First-principles data

YbPdTl in P-62m; PBEsol, quasi-harmonic to first order, at constant pressure; constant-pressure heat capacity at 300 K calculated with PBEsol: 78.0 J/(mol K)
ordered Na2.5Li0.5AlF6 in #146; a learned potential, harmonic, on a structure that the potential relaxed and DFT didn't; upper-to-lower edge frequency ratio of the lowest phonon band gap (machine-learning potential, 1 if no gap): 1.17; zero-point energy from a machine-learned potential: 55.4 meV atom⁻¹; vibrational entropy at 298 K from a machine-learning potential: 230 J/(mol K)
AuGa in #62; PBEsol, quasi-harmonic to first order, at constant pressure; constant-pressure heat capacity at 300 K calculated with PBEsol: 50.6 J/(mol K)
Ti3C2O in #194, element: O; a learned potential, harmonic, on a structure that the potential relaxed and DFT didn't; upper-to-lower edge frequency ratio of the lowest phonon band gap (machine-learning potential, 1 if no gap): 1.34; zero-point energy from a machine-learned potential: 77.5 meV atom⁻¹; vibrational entropy at 298 K from a machine-learning potential: 85.8 J/(mol K); oxygen phonon band centre from a machine-learned interatomic potential: 355 cm⁻¹; one-dimensional root-mean-square displacement of oxygen at 298 K (MLIP): 0.072 Å
ordered Sc0.5Al0.5N in #12; PBEsol; mean coefficient of linear thermal expansion at T = 300 K: 5.992 ppm/K; thermodynamic Grüneisen parameter γ_th at 300 K: 1.307; constant-pressure heat capacity (Cp) at 300 K: 35.12 J/(mol K); third-law entropy at 298.15 K: 26.82 J/(mol K)
B1 sodium iodide (NaI); PET-OMAD-S (machine-learned potential); mean coefficient of linear thermal expansion at T = 300 K: 44.45 ppm/K; thermodynamic Grüneisen parameter γ_th at 300 K: 1.694; constant-pressure heat capacity (Cp) at 300 K: 52.34 J/(mol K); third-law entropy at 298.15 K: 99.26 J/(mol K); vs measured: linear thermal expansion coefficient 48 10⁻⁶/K (NaCl type), Grüneisen parameter 1.747 (rock salt, single crystal, 298 K, thermodynamic), heat capacity 54 J/(mol K) (323 K), standard entropy 98.53 J/(mol K) (298 K)
LiPt in P-6m2; PBEsol; third-law entropy at 298.15 K: 56.86 J/(mol K)
B1 sodium fluoride (NaF), external pressure of 6 GPa; PBEsol; mean coefficient of linear thermal expansion at T = 300 K: 19.70 ppm/K; thermodynamic Grüneisen parameter γ_th at 300 K: 1.403; constant-pressure heat capacity (Cp) at 300 K: 44.72 J/(mol K); third-law entropy at 298.15 K: 44.98 J/(mol K); vs measured: NaF (Fm-3m) at ambient pressure: Grüneisen parameter 1.57 (298.15 K, thermodynamic), heat capacity 45.4 J/(mol K) (298 K); NaF (NaCl type, Fm-3m) at ambient pressure: linear thermal expansion coefficient 36 10⁻⁶/K; NaF (cubic, Fm-3m) at ambient pressure: standard entropy 51 J/(mol K) (298 K)
Ga2PN in #156; PET-OMAD-S (machine-learned potential); third-law entropy at 298.15 K: 91.56 J/(mol K)
rhombohedral aluminium fluoride (AlF3); PET-OMAD-S (machine-learned potential); lowest zone-center optical phonon frequency (negative if imaginary): 86.84 cm⁻¹; mean coefficient of linear thermal expansion at T = 300 K: 22.73 ppm/K; α_⊥c(300 K): 32.68 ppm/K; c-axis coefficient of thermal expansion (CTE) at 300 K: 2.847 ppm/K; thermodynamic Grüneisen parameter γ_th at 300 K: 0.737; constant-pressure heat capacity (Cp) at 300 K: 76.60 J/(mol K); vs measured: heat capacity 75.122 J/(mol K) (298.15 K)
ordered In0.5Al0.5Sb in #115; PBEsol; lowest zone-center optical phonon frequency (negative if imaginary): 48.01 cm⁻¹; mean coefficient of linear thermal expansion at T = 300 K: 4.214 ppm/K; thermodynamic Grüneisen parameter γ_th at 300 K: 0.495; constant-pressure heat capacity (Cp) at 300 K: 47.14 J/(mol K); third-law entropy at 298.15 K: 77.92 J/(mol K)
NaSn in I41/acd, element: Na; a learned potential, harmonic, on a structure that the potential relaxed and DFT didn't; upper-to-lower edge frequency ratio of the lowest phonon band gap (machine-learning potential, 1 if no gap): 1.29; zero-point energy from a machine-learned potential: 19.6 meV atom⁻¹; vibrational entropy at 298 K from a machine-learning potential: 90.4 J/(mol K); sodium phonon band centre from a machine-learned interatomic potential: 122 cm⁻¹; one-dimensional root-mean-square displacement of sodium at 298 K (MLIP): 0.182 Å